Calculated properties

Ag2PdF6 (P42/mnm), (001) surface, ending in Ag over 2 F; r2SCAN; outward shift δz of outer Ag atoms with respect to mid-slab: -0.12 Å
ZrRh4Zn3 (R-3m, #166); r2SCAN; calculated band gap E_g: 0.00 eV
P-3m1 PtS2(0001) on Pnnm PtO2(010); r²SCAN+rVV10; work of interfacial separation: 0.51 J m-2; minimum atom–atom distance between film and substrate: 2.38 Å; interface dipole (ID): -1.79 eV
BiAlO3/YAlO3 heterojunction, (001) orientation, at the in-plane lattice constant of BiAlO3; a dielectric-dependent hybrid + SOC; ΔE_v (BiAlO3 relative to YAlO3): 1.465 eV; calculated E_g(BiAlO3): 2.973 eV; calculated E_g(YAlO3): 7.903 eV
Sr4As2Te (Fd-3m); r²SCAN+rVV10; energy above the convex hull: 102 meV per atom; E_coh per atom: 3.79 eV atom⁻¹; density: 3.63 g/cm^3; formation enthalpy with spin-orbit coupling: -1.448 eV atom⁻¹
Ca3Sn (P63/mmc, #194); r2SCAN; 450 nm reflectance: 47 %; 550 nm reflectance: 58 %; 633 nm reflectance: 49 %; 650 nm reflectance: 48 %
CrMoPt2Ni12 (Cmmm, #65), +1.5% shear deformation between [001] and [010]; PBEsol; calculated band gap E_g: 0.00 eV
MgCr4S8 (R3m); r2SCAN; average volume per atom: 18.3 Å³/atom
CuMn2(PO4)3 (P-1, #2); HSE06; net spin moment: 0.00 μB/atom
α-MoTe2, ε_[1-100] = +1.5%, uniaxial; r²SCAN+rVV10; average volume per atom: 26.0 Å³/atom; vs observed: unstrained MoTe2 (P63/mmc): volume 24.96 Å³/atom (diffraction)
GaAlP2 (R3m); r2SCAN; Ga-projected mean phonon frequency: 178 cm^-1; Al-projected mean phonon frequency: 315 cm^-1; P-projected mean phonon frequency: 313 cm^-1
Na2Cd(SO4)2 (C2/c, #15); r2SCAN; Fröhlich polaron constant α of conduction electrons: 4.25; polaron binding energy E_pol (electron): 178 meV; effective mass of the electron polaron: 1.6 mₑ; hole Fröhlich parameter α_h: 9.70; average LO phonon energy: 39 meV